Calculations on zinc-blende ZnSe [F-43m] with PBEsol yield an electron band mass of 0.09 m_e. In experiments on ZnSe (F-43m), the electron mass is 0.17 m_e.
With HSEsol, we obtain for K2PdICl4 [P2_1/c] a mean atomic volume of 29.6 A^3/atom.
Calculations on CoRhGe [Cmcm] with PBEsol yield a crystallographic density D_x of 10.22 g/cm3 and a N(E_F) of 0.64 per eV per atom.
With r²SCAN+U, we obtain for TiV2O4 [Imma] a maximum on-site magnetic moment of 2.10 μB, a magnetization of 0.45 T and a min(E_non-FM) − E_FM of -43.4 meV per magnetic atom.